DFT results

With MACE-MPA-0 (machine-learned potential), we obtain for Ba1 Cl2 Hg1 O2 Sn1 (Cm, #8) (remark: without LO-TO splitting) a highest phonon wavenumber at q = 0 (without LO–TO splitting) of 522 cm-1. Calculations on Ta3Pb (Cmcm) with PET-OMat-S (machine-learned potential) (remark: without LO-TO splitting) yield a highest phonon wavenumber at q = 0 (without LO–TO splitting) of 174 cm-1. Calculations on Cd1 Mg1 O3 Zn1 (P3m1, #156) with PBEsol (remark: without LO-TO splitting) yield a highest phonon wavenumber at q = 0 (without LO–TO splitting) of 589 cm-1. Calculations on Al1 As1 Se1 Si1 (P3m1, #156) (+1% uniaxial strain along [11-20]) with PET-MAD-S 1.6+D3(BJ) (machine-learned potential) (remark: without LO-TO splitting) yield a highest phonon wavenumber at q = 0 (without LO–TO splitting) of 491 cm-1. Calculations on Co3 Ta1 Zn2 (P4/mmm, #123) with PET-OMat-S (machine-learned potential) (remark: without LO-TO splitting) yield a highest phonon wavenumber at q = 0 (without LO–TO splitting) of 240 cm-1. Calculations on Au2 Ge1 Hg1 Te4 (I-42m, #121) with PBEsol (remark: without LO-TO splitting) yield a highest phonon wavenumber at q = 0 (without LO–TO splitting) of 202 cm-1. With rigid-ion Morse (force field), we obtain for ordered MgZr0.5Ti0.5O3 (P4/mmm, #123) (remark: without LO-TO splitting) a highest phonon wavenumber at q = 0 (without LO–TO splitting) of 1073 cm-1. With r2SCAN, we obtain for Cu2 O4 Sb2 Se2 Zr1 (I4/mmm, #139) (remark: has imaginary modes; without LO-TO splitting) a highest phonon wavenumber at q = 0 (without LO–TO splitting) of 580 cm-1. With r2SCAN, we obtain for F12 K2 O1 Zr3 (R-3m, #166) (remark: without LO-TO splitting) a highest phonon wavenumber at q = 0 (without LO–TO splitting) of 667 cm-1. With r2SCAN, we obtain for Cd1 I4 Li2 (P-42m, #111) (remark: without LO-TO splitting) a highest phonon wavenumber at q = 0 (without LO–TO splitting) of 297 cm-1. Calculations on Cd2 Cu1 Ga1 S4 (I-4, #82) with r2SCAN (remark: without LO-TO splitting) yield a highest phonon wavenumber at q = 0 (without LO–TO splitting) of 344 cm-1. Calculations on Pb11 Si1 Sn2 (R3m, #160) with PET-MAD-S 1.6 (machine-learned potential) (remark: without LO-TO splitting) yield a highest phonon wavenumber at q = 0 (without LO–TO splitting) of 269 cm-1. With PET-OMat-S+D3(BJ) (machine-learned potential), we obtain for C18H10Te4 (P-1, #2) (at 4.5 GPa) (remark: without LO-TO splitting) a highest phonon wavenumber at q = 0 (without LO–TO splitting) of 3226 cm-1. With r2SCAN, we obtain for B3 zinc monoxide (remark: without LO-TO splitting) a highest phonon wavenumber at q = 0 (without LO–TO splitting) of 391 cm-1. In the lab, ZnO (P63mc) shows a highest zone-centre phonon of 552 cm⁻¹ (the silent B1 mode, at 10 K, by inelastic neutron scattering, on a single crystal). With PET-OMat-S (machine-learned potential), we obtain for Ag1 Br6 Ca2 Li1 (R3, #146) (+4.5% uniaxial strain along [1-100]) (remark: without LO-TO splitting) a highest phonon wavenumber at q = 0 (without LO–TO splitting) of 219 cm-1. Calculations on xenotime thulium(III) phosphate with rVV10 (remark: without LO-TO splitting) yield a highest phonon wavenumber at q = 0 (without LO–TO splitting) of 1001 cm-1. Experiment gives it a highest zone-centre phonon of 1061 cm⁻¹ (295 K, micro-Raman).